Computed values

## AlVNAs (P3m1)
PBEsol results
lowest optical phonon frequency at Γ (imaginary shown as negative): 99.22 cm⁻¹

## Ca3AsCl3 (Pm-3m)
PBEsol results
lowest optical phonon frequency at Γ (imaginary shown as negative): 70.30 cm⁻¹
Tr(κL)/3 at room temperature: 3.504 W m⁻¹ K⁻¹
κl,avg (300 K, no isotope scattering): 3.551 W m⁻¹ K⁻¹

## Rh2Sr (Fd-3m)
PBEsol results
lowest optical phonon frequency at Γ (imaginary shown as negative): 83.32 cm⁻¹

## Cu2BeS2 (I4/mmm)
PET-OMat-S (machine-learned potential) results
lowest optical phonon frequency at Γ (imaginary shown as negative): -338.3 cm⁻¹

## Sn2CuAg (P-3m1)
SevenNet-0 (machine-learned potential) results
lowest optical phonon frequency at Γ (imaginary shown as negative): 73.49 cm⁻¹

## half-Heusler ScAuSn (F-43m), at 1 GPa
PBEsol results
lowest optical phonon frequency at Γ (imaginary shown as negative): 155.9 cm⁻¹
Tr(κL)/3 at room temperature: 11.96 W m⁻¹ K⁻¹
κl,avg (300 K, no isotope scattering): 12.09 W m⁻¹ K⁻¹
measured: ScAuSn (F-43m) at ambient pressure: thermal conductivity 11 W/(m K) (polycrystal, 295 K, less the electrons' part, flash diffusivity with Dulong-Petit heat capacity)

## GaB2N2P (I-4m2)
r2SCAN results
lowest optical phonon frequency at Γ (imaginary shown as negative): 193.8 cm⁻¹

## IrAl2Nb (P4/mmm)
PET-MAD-S 1.6 (machine-learned potential) results
lowest optical phonon frequency at Γ (imaginary shown as negative): 84.53 cm⁻¹

## HfNbC2 (P-3m1)
PBEsol results
lowest optical phonon frequency at Γ (imaginary shown as negative): 51.05 cm⁻¹
phonon-limited in-plane resistivity ρab at room temperature: 67.97 micro-ohm cm
c-axis ρe-ph at room temperature: 71.58 micro-ohm cm
λep: 1.505
electron mean free path at room temperature: 2.208 nm

## AlIn2P2Sb (I-4m2)
PET-MAD-S 1.6 (machine-learned potential) results
lowest optical phonon frequency at Γ (imaginary shown as negative): 47.42 cm⁻¹

## rutile-type SiO2
PBEsol results
lowest optical phonon frequency at Γ (imaginary shown as negative): 216.4 cm⁻¹

## Ga2Au (Fm-3m)
WC results
lowest optical phonon frequency at Γ (imaginary shown as negative): 146.3 cm⁻¹

## CdAg2Au (P-3m1)
PBEsol results
lowest optical phonon frequency at Γ (imaginary shown as negative): 45.99 cm⁻¹
phonon-limited in-plane resistivity ρab at room temperature: 3.942 micro-ohm cm
c-axis ρe-ph at room temperature: 3.847 micro-ohm cm
λep: 0.207
electron mean free path at room temperature: 27.62 nm

## rock-salt ZrC (Fm-3m), +3% biaxial strain in the (001) plane
PET-OMAD-S (machine-learned potential) results
lowest optical phonon frequency at Γ (imaginary shown as negative): 322.3 cm⁻¹

## cubic ReO3, at 10 GPa
MACE-MPA-0 (machine-learned potential) results
lowest optical phonon frequency at Γ (imaginary shown as negative): 244.5 cm⁻¹

## hcp La (P6_3/mmc)
PET-OMat-S (machine-learned potential) results
lowest optical phonon frequency at Γ (imaginary shown as negative): 14.02 cm⁻¹